- 3R-MoTe2 (R3m): DFT-HSE06 calculated energy gap 1.24 eV [experiment: MoTe2 (2H (alpha), P63/mmc): band gap = 0.96 eV (77 K, scanning tunneling spectroscopy)]
- CrTa2CN2 (I4/mmm): HISS maximum local spin moment 2.898 μ_B
- rhombohedral AsSe₃Si (R-3), conduction-band electrons: HSE06 + spin-orbit coupling thermoelectric power (TEP) at 600 K with doping of 1e+18 per cubic centimetre -663 uV/K, thermoelectric power (TEP) at 600 K with doping of 1e+19 per cubic centimetre -465 uV/K, thermoelectric power (TEP) at 600 K with doping of 1e+20 per cubic centimetre -271 uV/K, thermoelectric power (TEP) at 600 K with doping of 1e+21 per cubic centimetre -105 uV/K
- AlB2-type B₂Sc (P6/mmm): r²SCAN+D3(BJ)-ATM volume 10.0 Å³ per atom [experiment: volume = 10.08 Å³/atom (diffraction)]